PET-MAD-S 1.6 (machine-learned potential) gives orthorhombic K2PtSeS [Pmmn] (2 + 2 superlattice) a mean atomic volume of 26 A^3/atom.
Stillinger-Weber (force field) gives trigonal CdHgTe2 [P3m1] a mean atomic volume of 34 A^3/atom.
r2SCAN meta-GGA gives tetragonal ZrRuN [P4/nmm] a mean atomic volume of 14 A^3/atom.
Experimentally, GaAs (F-43m) has a volume of 22.59 Å³/atom (diffraction). Tersoff (force field) predicts that zinc-blende GaAs [F-43m] has a mean atomic volume of 23 A^3/atom.
GFN1-xTB (tight binding) gives cubic GaAl3As4 [P-43m] a mean atomic volume of 22 A^3/atom.
Measurements on KAgF4 (I4/mcm) find a volume of 16.17 Å³/atom (diffraction). optB88-vdW predicts that tetragonal potassium tetrafluoroargentate(III) [I4/mcm] has a mean atomic volume of 17 A^3/atom.
r2SCAN meta-GGA gives half-Heusler LiMgSb a mean atomic volume of 24 A^3/atom.
r2SCAN meta-GGA gives tetragonal Ta3Nb2S2 [I4/mmm] a mean atomic volume of 17 A^3/atom.
r2SCAN meta-GGA predicts that tetragonal ZrTiSi [I4/mmm] has a mean atomic volume of 18 A^3/atom.
In experiments on TlTaS3 (Pnma), the volume is 22.97 Å³/atom (diffraction). r2SCAN+rVV10 gives orthorhombic TlTaS3 [Pnma] a mean atomic volume of 26 A^3/atom.
GGA-PBEsol gives trigonal InBNP [P3m1] a mean atomic volume of 14 A^3/atom.
r2SCAN meta-GGA predicts that tetragonal Cu8P [I4/mmm] has a mean atomic volume of 12 A^3/atom.